Computed values

We ran PET-OMAD-S (machine-learned potential) on Si3Sn (R3m) and found that its lowest zone-center optical phonon frequency (negative if imaginary) is 63.19 1/cm, its direction-averaged CLTE at 300 K is 3.999 ppm/°C, its linear thermal expansivity normal to the c-axis at 300 K is 2.955 ppm/°C, its CTE ∥ c at 300 K is 6.087 ppm/°C, its heat-capacity-weighted average of the mode Grüneisen parameters at 300 K is 0.544 and its isobaric heat capacity Cp at T = 300 K is 86.08 J/(mol K).
Experimentally, Mg(OH)2 (P-3m1) has a standard entropy of 63.1 J/(mol K) (298 K, heat capacity calorimetry) and a heat capacity of 77 J/(mol K) (298.15 K, evaluated compilation). We ran r2SCAN+D3, harmonic on MDH (Mg(OH)2) (Pmn2_1) and found that its r2SCAN ratio of the top to the bottom of the first phonon gap (1 if gapless) is 3.47, its zero-point energy (ZPE) calculated with r2SCAN is 168.8 meV per atom, its harmonic vibrational entropy at 298 K from r2SCAN is 59.0 J/(mol K) and its harmonic heat capacity at 298 K by r2SCAN is 71.0 J/(mol K).
We ran PBEsol, harmonic, at constant volume on NaTe4Tl3 (I422) (element: Na) and found that its vibrational heat capacity at 298 K from PBEsol harmonic phonon calculations is 196.8 J/(mol K).
When AsNaZn (P4/nmm) is calculated with DFT (PBEsol), the lowest zone-center optical phonon frequency (negative if imaginary) is 68.15 1/cm, the direction-averaged CLTE at 300 K is 22.19 ppm/°C, the linear thermal expansivity normal to the c-axis at 300 K is 20.92 ppm/°C, the CTE ∥ c at 300 K is 24.74 ppm/°C, the heat-capacity-weighted average of the mode Grüneisen parameters at 300 K is 1.412 and the isobaric heat capacity Cp at T = 300 K is 73.89 J/(mol K).
When Ca2Cu4La2O9 (C2/m) is calculated with a learned potential, harmonic, on a structure that the potential relaxed and DFT didn't, the MLIP ratio of the top to the bottom of the first phonon gap (1 if gapless) is 1, the zero-point vibrational energy (ZPVE) from a machine-learning interatomic potential is 55.5 meV per atom and the harmonic lattice entropy at 298 K from ML force field phonons is 371 J/(mol K).
In experiments on Si (A4, Fd-3m) at ambient pressure, the standard entropy is 18.72 J/(mol K) (298 K). In experiments on Si (diamond, Fd-3m) at ambient pressure, the Grüneisen parameter is 0.44 and the heat capacity is 20 J/(mol K) (300 K). We ran DFT (PBE) on diamond cubic elemental silicon (Si) (Fd-3m) (at 6 gigapascals) and found that its heat-capacity-weighted average of the mode Grüneisen parameters at 300 K is 0.223, its isobaric heat capacity Cp at T = 300 K is 19.55 J/(mol K) and its 298.15 K entropy is 19.09 J/(mol K).
When L12 Pd3Pt (Pm-3m) is calculated with PET-OMAD-S (machine-learned potential), the direction-averaged CLTE at 300 K is 11.40 ppm/°C, the heat-capacity-weighted average of the mode Grüneisen parameters at 300 K is 2.780, the isobaric heat capacity Cp at T = 300 K is 98.16 J/(mol K) and the 298.15 K entropy is 143.92 J/(mol K).
We ran PBEsol, harmonic, at constant volume on scandium sesquiselenide (Sc2Se3) (R-3) and found that its vibrational heat capacity at 298 K from PBEsol harmonic phonon calculations is 117.5 J/(mol K).